Simulation summary

CdInSbS in R3m by r2SCAN+rVV10 -> rms displacement of Cd along c at 298 K 0.132 angstrom, root-mean-square displacement of cadmium perpendicular to the c axis at 298 K 0.148 angstrom, rms displacement of In along c at 298 K 0.130 angstrom, root-mean-square displacement of indium perpendicular to the c axis at 298 K 0.135 angstrom, rms displacement of Sb along c at 298 K 0.119 angstrom, root-mean-square displacement of antimony perpendicular to the c axis at 298 K 0.129 angstrom
C14H6F8Si in C2/c, monoclinic by r2SCAN+rVV10 -> energy above hull (E_hull) 508 meV atom⁻¹, cohesive energy 5.18 eV/atom, crystal density 1.84 g/cm^3
β-(Al0.625Ga0.375)2O3/β-AlGaO3 heterostructure on β-(Al0.625Ga0.375)2O3(001) by a dielectric-dependent hybrid + spin-orbit coupling (remark: this method failed a lab check: barrier for holes) -> valence band offset ΔEv (positive if lower in β-AlGaO3) -0.071 eV
AuP3 in Pmmn by r2SCAN meta-GGA -> volume-normalized absorption cross section of a small nanosphere in water (400–700 nm) 8.4 μm²/μm³, volume-normalized absorption cross section of a small nanosphere in water (700–1350 nm) 6.0 μm²/μm³
BaLaCuCoO5 in P4mm by r2SCAN+U -> elastic stiffness C11 231 GPa, elastic stiffness C12 145 GPa, elastic stiffness C13 73.0 GPa, elastic stiffness C33 162 GPa, elastic stiffness C44 53.0 GPa, elastic stiffness C66 109 GPa
scheelite HfGeO4 by r2SCAN meta-GGA -> volume per atom 10.3 Å³/atom [observed: volume = 10.34 Å³/atom (diffraction)]
Li3Pd4Sb in I4/mmm by r2SCAN meta-GGA -> density of states at the Fermi energy including spin-orbit interaction 0.28 per eV per atom
Mg3NiAg2 in P4/mmm, tetragonal by r2SCAN meta-GGA -> (ρλ)_max (worst transport axis) 14.5 ×10⁻¹⁶ Ω m²
La3SbN in P6_3/mmc, hexagonal by r2SCAN+rVV10 -> Sb NQCC (absolute value) 11.3 MHz, maximum antimony nuclear quadrupole resonance (NQR) frequency 3.40 MHz, Vzz at the N nucleus -0.53 ×10²¹ V/m², asymmetry parameter of the electric field gradient at N 0.00, N NQCC (absolute value) 0.264 MHz, maximum nitrogen nuclear quadrupole resonance (NQR) frequency 0.198 MHz
Ti6MnAs2 in P-62m by r2SCAN meta-GGA -> Fermi-level density of states 0.65 per eV per atom
amorphous H50N18Si17C15 at 1.943 g/cm³ by r2SCAN+rVV10 (remark: a learned potential made the glass) -> minimum thermal conductivity at room temperature (Cahill-Pohl model) 1.6 W/mK, high-temperature limit of the Cahill-Pohl minimum thermal conductivity 2.2 W/mK, longitudinal wave velocity 7.57 km s⁻¹, transverse sound velocity 4.30 km s⁻¹
In2SiS5 in C2/m by r2SCAN+rVV10 -> crystal density 3.68 g/cm^3, decomposition energy (negative if stable) 11 meV atom⁻¹, cohesive energy 3.94 eV/atom